Crystal	Symmetry	System	Functional	Remark	Result	lab value
monoclinic AgZn3F8	Cm	-	r²SCAN	-	Curie Weiss temperature 3.7 K	-
hexagonal MgGa2	P6/mmm	-	GGA-PBEsol	-	volume 18.0 Å³/atom	MgGa2 (P63/mmc): volume = 19.01 Å³/atom (diffraction)
rhombohedral Cs4PbBr6	-	-	r2SCAN+rVV10	-	volume 41.8 Å³/atom	volume = 42.84 Å³/atom (diffraction)
SrTiN2	P4/nmm	Cr on Ti's site	r2SCAN with HSE06 band edges	further charges may be stable	zero phonon line (electron capture at charge +2) 1.64 eV; relaxation energy (electron capture at charge +2) 0.39 eV; mean phonon energy (electron capture at charge +2) 84 meV; lower bound on the Huang Rhys factor (electron capture at charge +2) 4.7; emission peak if radiative (electron capture at charge +2) 1.24 eV	-